At the r2SCAN level, GaMn4Ge3 [R3] shows an energy above hull of 90 meV/atom, a cohesive energy of 3.51 eV/atom, a states at Fermi level of 0.56 per eV per atom, an unenhanced Sommerfeld coefficient of 10.56 mJ/(mol K²) and a density of 7.28 g/cm³.

According to PBEsol+DMFT, WTiC2 [Amm2] has an electronic heat capacity coefficient γ of 4.188 mJ/(mol K²).

According to r2SCAN, Ru5Zr2SiB2 [P4/mbm] has an energy above hull of 0.0 meV/atom, a cohesive energy of 6.76 eV/atom, a states at Fermi level of 0.35 per eV per atom, an unenhanced Sommerfeld coefficient of 8.3 mJ/(mol K²) and a density of 9.38 g/cm³.

At the PBEsol+DMFT at 600 K with a fixed double counting level, Sn2InV9 [P-3c1] (double counting: fixed, bands: pbesol, kelvin: 600) shows a magnetic ions' share of the states at the poorer edge of the gap by DMFT, taken as 0 if there is no gap or a wide band sets it of 0.00 % and an electronic heat capacity coefficient by DMFT of 84 mJ/(mol K²).

At the r²SCAN+rVV10 level, BaAsN [C2/m] shows an energy above hull of 87 meV/atom, a cohesive energy of 4.18 eV/atom, a states at Fermi level of 0.49 per eV per atom, an unenhanced Sommerfeld coefficient of 3.45 mJ/(mol K²) and a density of 4.57 g/cm³.

According to r2SCAN, SnAu5Pd6 [Immm] has an energy above hull of 5 meV/atom, a cohesive energy of 3.99 eV/atom, a states at Fermi level of 0.25 per eV per atom, an unenhanced Sommerfeld coefficient of 7.1 mJ/(mol K²), a density of 14.7 g/cm³ and a formation energy with spin-orbit coupling of -0.243 eV/atom.

At the r2SCAN level, Zr5AlSb3 [P63/mcm] shows an isochoric heat capacity (50 K) of 62.1 J/(mol K), an isochoric heat capacity (100 K) of 143.1 J/(mol K), an isochoric heat capacity (200 K) of 196.2 J/(mol K), an isochoric heat capacity (298 K) of 210.6 J/(mol K), an isochoric heat capacity (600 K) of 221.4 J/(mol K) and an isochoric heat capacity (1000 K) of 223.2 J/(mol K).

At the r2SCAN level, Ti3PSe3 [I4132] shows an energy above hull of 19 meV/atom, a cohesive energy of 4.90 eV/atom, a states at Fermi level of 0.27 per eV per atom, an unenhanced Sommerfeld coefficient of 4.41 mJ/(mol K²) and a density of 5.17 g/cm³.

At the r2SCAN level, TiHfGe4 [Amm2] shows an energy above hull of 52 meV/atom, a cohesive energy of 4.86 eV/atom, a states at Fermi level of 0.27 per eV per atom, an unenhanced Sommerfeld coefficient of 3.78 mJ/(mol K²), a density of 8.44 g/cm³ and a formation energy with spin-orbit coupling of -0.435 eV/atom.

According to PBEsol, harmonic, at constant volume, rock salt ScSb has a harmonic heat capacity at 298 K by PBEsol of 47.4 J/(mol K).

At the r2SCAN level, In2CuMg8 [Immm] shows an energy above hull of 36 meV/atom, a cohesive energy of 2.10 eV/atom, a states at Fermi level of 0.33 per eV per atom, an unenhanced Sommerfeld coefficient of 8.6 mJ/(mol K²) and a density of 3.44 g/cm³.

At the r2SCAN level, AlAu2LaGe [P4/nmm] shows an energy above hull of 0.0 meV/atom, a cohesive energy of 4.44 eV/atom, a states at Fermi level of 0.34 per eV per atom, an unenhanced Sommerfeld coefficient of 4.00 mJ/(mol K²), a density of 10.09 g/cm³ and a formation energy with spin-orbit coupling of -0.813 eV/atom.

According to r2SCAN, GaRh5Ta2 [Pbam] has an energy above hull of 0.0 meV/atom, a cohesive energy of 6.46 eV/atom, a states at Fermi level of 0.13 per eV per atom, an unenhanced Sommerfeld coefficient of 2.40 mJ/(mol K²), a density of 13.5 g/cm³ and a formation energy with spin-orbit coupling of -0.715 eV/atom.

Measurements on RuO2 (P42/mnm) find a cohesive energy of 5.02 eV per atom (heats of formation), a Sommerfeld coefficient of 5.13 mJ/(mol K²) (from 1.1 to 10 K, from the heat capacity, on a single crystal) and a density of 7 g/cm³. According to r2SCAN, RuO2 [C2/m] has an energy above hull of 80 meV/atom, a cohesive energy of 5.11 eV/atom, a states at Fermi level of 0.41 per eV per atom, an unenhanced Sommerfeld coefficient of 2.91 mJ/(mol K²) and a density of 6.61 g/cm³.

According to r²SCAN+rVV10, GaBa [R-3m] has an energy above hull of 18 meV/atom, a cohesive energy of 3.11 eV/atom, a states at Fermi level of 0.31 per eV per atom, an unenhanced Sommerfeld coefficient of 1.44 mJ/(mol K²) and a density of 4.46 g/cm³.

According to r2SCAN, PdSn with nickel occupying 1 out of 12 palladium sites has a volume change on forming from the elements of -8.67 %, a heat of formation of -0.539 eV/atom and an energy above competing phases of 0.010 eV/atom.